| Crystal | Symmetry | Case | Method | Volume [Å³/atom] | experimental value |
|---|---|---|---|---|---|
| IrPd3Al4 | R3 | - | r2SCAN meta-GGA | 14.3 | - |
| tetragonal Al$_2$PdIr$_2$CoTi$_2$ | #115 | - | r2SCAN meta-GGA | 14.0 | - |
| orthorhombic Rh$_3$Y$_2$Ge$_5$ | #72 | - | r2SCAN meta-GGA | 17.7 | - |
| o-MnErO$_3$ | - | - | DFT (PBEsol) | 10.6 | MnErO3 (P63cm): volume = 12.32 Å³/atom (293 K, diffraction) |
| NaK2Rb2F5 | C2/m | - | r2SCAN meta-GGA | 18.8 | - |
| tetragonal Au$_5$MnMg$_4$ | #123 | - | r2SCAN meta-GGA | 17.3 | - |
| orthorhombic RhTh$_2$B$_{10}$ | #55 | - | r2SCAN meta-GGA | 10.6 | - |
| monoclinic UNaF$_5$ | #14 | - | r2SCAN+U | 19.2 | - |
| hexagonal RuNb$_3$Ti$_2$ | #194 | - | r2SCAN meta-GGA | 17.8 | - |
| WTi2S2Se4 | P3m1 | -1% biaxial strain in the (0001) plane | r2SCAN+D3(BJ) | 20.8 | - |
| rhombohedral VZr$_2$Se$_6$ | #148 | - | r2SCAN+D3(BJ) | 23.6 | - |
| monoclinic PdMnSb$_6$ | #12 | - | r2SCAN+rVV10 | 26.3 | - |
| orthorhombic BiAcBaO$_4$ | #74 | - | r2SCAN meta-GGA | 20.9 | - |
| triclinic MnCoP$_2$O$_7$ | #1 | - | r2SCAN+U | 11.1 | - |
| hexagonal V$_2$Sc | #191 | - | CHGNet 0.3.0 (machine-learned potential) | 17.0 | - |
| Ga8P3Sb5 | P3m1 | - | r2SCAN meta-GGA | 25.5 | - |